Calculated properties

* Rb6PbCl8 in R-3: r2SCAN shifted to the HSE06 gap+SOC refractive index at long wavelengths 1.67, electronic permittivity 2.79, refractive index at 589 nm 1.70, birefringence at long wavelengths 0.004, birefringence at 589 nm 0.004, Abbe number 28
* La3Rh2PdSn3 in P-62m: r²SCAN permittivity at 633 nm (ε1) 3.2, permittivity at 633 nm (ε2) 22
* BaAu2GaSn in P4/nmm: r²SCAN states at the Fermi level per eV per atom of its element (Ba 5d) 0.57, states at the Fermi level per eV per atom of its element (Au 5d) 0.10, states at the Fermi level per eV per atom of its element (Ga 4s) 0.061, states at the Fermi level per eV per atom of its element (Ga 4p) 0.57, states at the Fermi level per eV per atom of its element (Sn 5s) 0.034, states at the Fermi level per eV per atom of its element (Sn 5p) 0.61
* Hf5W4 in I4/mmm: PET-OMAD-S (machine-learned potential) bulk modulus 140 GPa
* SnF3 in Fm-3m, (100) surface plane, top layer F, then Sn2F4: r²SCAN filled surface states above valence top 0.21 eV, tensile surface stress averaged over directions 0.9 N/m
* NaTiI4 in P2/m: r2SCAN+U+rVV10 hole mass (along b) 1.7 m_e, hole mass (along c) 2.4 m_e, hole mass (normal to the bc plane) 20 m_e
* B2 PbSe, at 4 GPa: r²SCAN (remark: doubtful) density of states within about 0.2 eV of the Fermi level 0.330 states/eV per atom
* LiHgPdF6 in P42nm: r²SCAN magnetic moment 0.1 μB/atom
* Ge2ZrF8 in C2/m, 2D slab, 1 layer: vdW-DF2 electron effective mass 1.61 m_e
* Ag2CdSiSe2S2 in C2, F on S's site, in the growth that favours it most: r2SCAN with HSE06 band edges formation energy with Fermi level at valence band top (charge +1) 0.30 eV, formation energy with Fermi level at valence band top (charge 0) 1.69 eV, formation energy with Fermi level at valence band top (charge -1) 2.81 eV
* C12H14O4S3 in P-1: r2SCAN+rVV10 mean Bader charge (C) -0.09 e, mean Bader charge (H) 0.07 e, mean Bader charge (O) -1.38 e, mean Bader charge (S) 1.87 e
* Sr2Zn3Ga5 in Ibam: r²SCAN interband ε2 (0.5 eV) 51, interband ε2 (0.75 eV) 30, interband ε2 (1 eV) 19, interband ε2 (1.25 eV) 14, interband ε2 (1.5 eV) 20, interband ε2 (2 eV) 20
* Y10In3Sn3 in P-62m: r²SCAN shear modulus 44.3 GPa, Young's modulus 107 GPa, Poisson ratio 0.21, density 5.66 g/cm³, hydrostatic bulk modulus 60.0 GPa, universal anisotropy index 0.15
* karrooite (MgTi2O5) in Cmcm: r²SCAN formation energy -3.3 eV/atom [observed: formation enthalpy = -3.251 eV/atom (298 K, NIST-JANAF thermochemical tables)]
* Li16Ta2ON8 in R-3: HSE06 electronic permittivity 4.20, refractive index 2.05, birefringence 0.015, reflectance below the gap 0.118, electronic polarisability 31.7 Å³ per formula unit
* Ag(111)/LaSeF(0001) junction, fit 2: r2SCAN+rVV10 (remark: this method failed a lab check: work of separation) work of separation 0.776 J/m²